DFT results

We ran optB88-vdW on Au4 Mn1 in #12 (remark: not the ground state) and found that its density of states within about 0.4 eV of the Fermi level is 0.404 states/eV per atom and its largest spin moment on one atom is 3.869 μB. When Au4 Mn1 (I4/m) is measured, the ordered moment is 4.15 μB (for Mn).

When Ge1 O6 Sn1 V1 in #102 is calculated with r²SCAN+U and HSE06 (remark: signs depend on the cell's orientation), the piezoelectric strain coefficient (d15) is 1.2 pC/N, the piezoelectric strain coefficient (d31) is 0.2 pC/N and the piezoelectric strain coefficient (d33) is -0.4 pC/N.

We ran r²SCAN+rVV10 on Ba2 Co1 K1 N1 in #123 and found that its density of states within about 0.2 eV of the Fermi level is 0.640 states/eV per atom.

We ran r2SCAN meta-GGA on Sc5Co2 in C2/c and found that its magnetic moment is 0.00 μB per atom.

We ran r2SCAN meta-GGA on Ag2 Au4 In1 Mg4 Pb1 in #10 and found that its density of states within about 0.4 eV of the Fermi level is 0.270 states/eV per atom.

When Ca2 O6 Os1 in #147 (on the lattice of Sr2OsO6) is calculated with GGA-PBEsol (remark: doubtful), the mean electronic relative permittivity is 7.822 and the long-wavelength refractive index (mean over directions) is 2.797.

When Mg2 Y1 Zn1 in #216 is calculated with r2SCAN meta-GGA, the unscreened plasma energy of free electrons is 4.97 eV, the lowest plasmon is 11.87 eV, the interband onset is 0.40 eV, the plasmonic quality −ε1/ε2 at 633 nm is 0.01, the sunlight absorbed by an opaque piece is 43 % and the daylight through a 10 nm film is 23 %.

We ran HSE06 hybrid DFT on monoclinic Ho2O3 (remark: 4f levels left out) and found that its theoretical least direct gap is 5.86 eV and its theoretical band gap with spin-orbit coupling is 5.62 eV. In experiments on Ho2O3 (Ia-3), the band gap is 5.42 eV.

When the (10-14) face of Ac2 S3 in #167 is calculated with r2SCAN meta-GGA (remark: perhaps lowered by a distortion), the surface energy is 0.57 J/m².

When Ge4S2SeTe in Cm is calculated with GGA-PBEsol, the lowest optical phonon at the zone centre (negative if imaginary) is 57.63 cm⁻¹.

When Ca1 N1 Nb1 O2 in #26 is calculated with G0W0 from r²SCAN (with r²SCAN's spin-orbit coupling added), the theoretical least direct gap by G0W0 with spin-orbit coupling is 2.97 eV and the theoretical excess of the least direct gap over the band gap by G0W0 with spin-orbit coupling is 0.00 eV.

When NaLiZnP2O7 in C2221 is calculated with r²SCAN shifted to the HSE06 gap, the refractive index at 589 nm (along a) is 1.57, the refractive index at 589 nm (along b) is 1.56 and the refractive index at 589 nm (along c) is 1.57.

We ran r2SCAN meta-GGA on a film of CoSr on a-ZrO2 (remark: a learned potential made the glass) and found that its work function of the parted electrode is 2.676 eV and its unrelaxed work of separation is 2.637 J/m².

We ran r²SCANh on O14 P2 Pb3 W1 Zn3 in #150 and found that its volume is 13.7 Å³ per atom. When it is measured, the volume is 13.79 Å³/atom (293 K, diffraction).

When the (100) face of Cu2 S2 Se1 Si1 in #44 is calculated with r2SCAN meta-GGA, the surface energy is 0.35 J/m².

When the (021) surface of ZrSe5 in Cmcm (ending in half a plane of Se over Se) is calculated with r²SCAN+rVV10, the surface energy is 0.30 J/m².

When the (221) face of Bi1 Mg2 O6 P1 in #63 (outermost layer O, subsurface O, from the bulk band edges) is calculated with r2SCAN meta-GGA, the surface ionization energy is 7.26 eV.

When Ga1 Hf1 N2 Ta2 in #194 is calculated with r2SCAN meta-GGA, the formation energy is -1.08 eV per atom.

When cubic LuIr2 (100)/cubic Nb (100) is calculated with r²SCAN+rVV10, the work of separation is 5.15 J/m², the shortest distance across is 2.56 Å and the contact potential is 1.28 eV.

We ran r2SCAN meta-GGA on Hf1 Ni6 Si4 in #187 and found that its mean interband ε2 from 800 to 2500 nm is 30.

We ran r2SCAN meta-GGA on Y3Zn3Sn2 in Cmcm and found that its magnetisation is 0.090 T and its spin polarisation at Fermi level is 25 %.

When LiCo11Ga24 in I4/mmm is calculated with r2SCAN meta-GGA, the magnetic moment is 0.00 μB per atom.

We ran Stillinger-Weber (force field) on Hg3 S2 Te2 Zn1 in #156 (+2.4% biaxial strain in the (0001) plane) and found that its volume is 28.5 Å³ per atom.

We ran r2SCAN meta-GGA on Co1 Fe6 Pd5 in #71 and found that its volume is 13.4 Å³ per atom.